| formula | symmetry | case | measured | method | remark | result |
|---|---|---|---|---|---|---|
| BaNiO3 | P63cm | temperature: 300 | - | DFT-r2SCAN | - | c-axis lattice thermal conductivity at 300 K from the Boltzmann transport equation with r2SCAN 37.37 W/(m K) |
| Cr2 O15 P5 | P2/c, No. 13 | - | - | r2SCAN+U shifted to the HSE06 gap | - | calculated optical absorption onset relative to Eg 0.04 eV; photon energy at which the direct absorption coefficient reaches 10 μm⁻¹ 0.69 eV; direct-transition absorption coefficient α(589 nm) 0.00 per μm |
| Ba1 Ca1 O2 | P63/mmc, No. 194 | - | - | N12 | - | εs 21.0 |
| hexagonal HfB2(10-11)/low-BaSi2O5(100) interface | - | - | - | r2SCAN+rVV10 | this method failed a lab check: work of separation | ideal work of separation (W_sep) 0.51 J/m^2 |
| Ag1 Al1 Mg2 Se4 | I-42m, No. 121 | substitutional Be impurity at the Al site, under the most favorable growth conditions for the defect | - | r2SCAN+rVV10 with HSE06 band edges | further charges may be stable | formation energy E_f of the defect with charge 0 for a Fermi level at the top of the valence band 1.16 eV; formation energy E_f of the defect with charge -1 for a Fermi level at the top of the valence band 1.90 eV |
| Ba1 Ni2 P2 | Fddd, No. 70 | - | - | DFT-r2SCAN | - | interband imaginary permittivity ε″ at 3 eV 7.0; interband imaginary permittivity ε″ at 5 eV 7.5 |
| amorphous Si30Ge19S37Te14 | - | - | - | r2SCAN+rVV10 | a learned potential made the glass; its conductivities tend to be high | minimum thermal conductivity κ_min at 300 K from the Cahill model 0.41 W/(m K); glass-limit thermal conductivity from Cahill's formula for T ≫ ΘD 0.43 W/(m K); longitudinal elastic wave speed 3.23 km/s; transverse sound velocity vt 1.84 km/s |
| As2 Ca6 P1 S1 | P21/c, No. 14 | - | - | r2SCAN+rVV10 | - | ρ × λ (worst axis) 366 ×10⁻¹⁶ Ω m²; transport spin polarization 98 % |
| Pd5RhCo10 | C222 | - | - | DFT-r2SCAN | - | electronic DOS in a window of about ±0.4 eV centered on the Fermi energy 0.767 states/eV per atom; spin polarization near the Fermi level -74.28 %; largest single-site spin moment (m_max) 2.158 Bohr magnetons |
| C20H36Cl2CuN12O8 | P-1, No. 2 | - | - | r2SCAN+rVV10 | - | 2p-projected electron count per N site in the occupied bands 3.5; normalized first moment of the occupied N 2p projected density of states about the VBM -5.64 eV; 1s-projected electron count per H site in the occupied bands 0.6; normalized first moment of the occupied H 1s projected density of states about the VBM -6.34 eV; 3p-projected electron count per Cl site in the occupied bands 1.4; normalized first moment of the occupied Cl 3p projected density of states about the VBM -9.20 eV |
| Mg1 Sr1 Zn4 | F-43m, No. 216 | - | - | DFT-r2SCAN | - | closest Zn–Zn contact distance 2.73 Å; Mg–Zn nearest-neighbor distance 3.21 Å; Sr–Zn nearest-neighbor distance 3.21 Å |
| Ba3 O9 Ti1 W1 Zn1 | P63mc, No. 186 | - | - | DFT-r2SCAN | - | mean atoms-in-molecules (AIM) charge on Ba 1.61 e; mean atoms-in-molecules (AIM) charge on Zn 1.40 e; mean atoms-in-molecules (AIM) charge on Ti 2.24 e; mean atoms-in-molecules (AIM) charge on W 3.06 e; mean atoms-in-molecules (AIM) charge on O -1.28 e |
| Cs2 P2 Sn1 | Ibam, No. 72 | - | - | DFT (LDA) | - | E_f -0.43 eV/atom |
| Co1 Mn1 O4 | C2/m, No. 12 | - | - | DFT-HSE06 | - | calculated minimum vertical gap between the valence and conduction bands 2.46 eV |
| Cd1 Cu2 Ge1 Se2 Te2 | C2, No. 5 | - | - | HSE06 + spin-orbit coupling | - | intrinsic Seebeck coefficient along the direction of highest electrical conductivity at 600 K -338 μV K⁻¹; intrinsic Seebeck coefficient along the direction of highest electrical conductivity at 900 K -266 μV K⁻¹; intrinsic Seebeck coefficient along the second most conductive axis at 600 K -369 μV K⁻¹; intrinsic Seebeck coefficient along the second most conductive axis at 900 K -238 μV K⁻¹; Seebeck coeff. (intrinsic, 3rd most conductive direction, 600 K) -379 μV K⁻¹; Seebeck coeff. (intrinsic, 3rd most conductive direction, 900 K) -188 μV K⁻¹ |
| Hg2 S2 Sn1 Te1 | I4/mmm, No. 139 | under 4.5 GPa pressure | - | LAK | - | calculated band gap 0.00 eV |
| As2 O6 Tl1 | P-31m, No. 162 | - | - | r2SCAN + spin-orbit coupling | - | intrinsic Seebeck coefficient along the a axis at 900 K -703 μV K⁻¹; Seebeck coefficient along c at zero doping and T = 900 K -500 μV K⁻¹ |
| Ac1 Li4 Na2 P4 Sc1 | C2/m, No. 12 | - | - | HSEsol | doubtful | effective mass of electrons 0.50 m_0 |
| Ca2 O7 Ta2 | Fd-3m, No. 227 | Ta 4f core electrons, reference: tantalum, in space group 229 | - | DFT-r2SCAN | - | VBM-referenced binding energy (BE) 24.86 eV; core-level shift 3.26 eV; core-level shift in the initial-state approximation 1.44 eV; final-state contribution to the core-level shift 1.82 eV |
| 3C-Ag(100)/rhombohedral Ca2AsI(10-14) interface, fit 3 | - | - | - | r2SCAN+rVV10 | - | shortest nearest-neighbor distance across the interface 2.61 Å; interface dipole 1.06 eV |
| Cd2 Na14 O9 | P-3, No. 147 | interstitial Na, under the most favorable growth conditions for the defect | - | r2SCAN with HSE06 band edges | - | formation energy E_f of the defect with charge +1 for a Fermi level at the top of the valence band -1.95 eV; formation energy E_f of the defect with charge 0 for a Fermi level at the top of the valence band 0.85 eV |
| P2 Pd1 Rh1 Sr1 | I-4m2, No. 119 | - | - | DFT-r2SCAN | - | cell volume per atom 17.0 Å³/atom |
| amorphous Ge48Se52 | - | - | - | r2SCAN+rVV10 | a learned potential made the glass | ρ 4.75 g/cm³ |
| Cl18 Nb6 Zr1 | R-3, No. 148 | - | - | r2SCAN+rVV10 shifted to the HSE06 gap | - | calculated optical absorption onset relative to Eg 0.11 eV; photon energy at which the direct absorption coefficient reaches 10 μm⁻¹ 1.57 eV; direct-transition absorption coefficient α(589 nm) 0.00 per μm; theoretical maximum power conversion efficiency of a 0.5 μm thick solar cell from direct absorption 20.5 % |
| Hf1 O4 V2 | Imma, No. 74 | - | - | DFT-HSE06 | - | calculated band gap 3.17 eV |
| inverse spinel MgIn2S4 | Imma, No. 74 | bands: hse06, direction: fastest, kelvin: 300, field: 100, length: 50, mass: 0.3 | - | ensemble Monte Carlo (on r2SCAN's valleys corrected by HSE06, with an input set by hand) | with an input chosen by hand | peak drift velocity vp of electrons 1.33 10⁷ cm/s; field strength at which the electron drift velocity rises to 90% of its maximum 120 kV/cm; field Ep at the maximum of the electron velocity-field characteristic 170 kV/cm; (v_peak − vd(2E_peak))/v_peak for electrons 24 %; electron vd (100 kV/cm) 1.06 10⁷ cm/s; electron ⟨E⟩ at 100 kV/cm 0.091 eV |
| K(110) on TiO2-ended SrTiO3(001) (cubic perovskite structure) | - | - | - | r2SCAN+rVV10 with HSE06 band edges | - | n-type SBH -0.11 eV |
| La2 N1 S1 | R-3m, No. 166 | - | - | DFT-r2SCAN | - | E_f -1.99 eV/atom |
| As1 B4 N1 Sb2 | P3m1, No. 156 | - | - | PET-OMat-S (machine-learned potential) | - | E_f 0.58 eV/atom |
| Ca1 Hf1 N4 Y2 | P2/m, No. 10 | - | - | DFT-r2SCAN | - | 4d-projected electron count per Y site in the occupied bands 1.5; centre of gravity of the occupied Y 4d states with respect to the Fermi energy -2.46 eV; 5d-projected electron count per Hf site in the occupied bands 2.0; centre of gravity of the occupied Hf 5d states with respect to the Fermi energy -2.85 eV; 2p-projected electron count per N site in the occupied bands 4.3; centre of gravity of the occupied N 2p states with respect to the Fermi energy -2.25 eV |
| In1 K2 Li1 P2 | Ibam, No. 72 | - | - | r2SCAN+rVV10 | - | energy separation between the two highest valence bands 0.11 eV |
| 1T-TiS2 | P-3m1, No. 164 | uniaxially strained by -2% along [11-20] | unstrained TiS2 (P-3m1): volume 18.96 Å³/atom (diffraction) | HSE06+D3(BJ) | - | cell volume per atom 17.6 Å³/atom |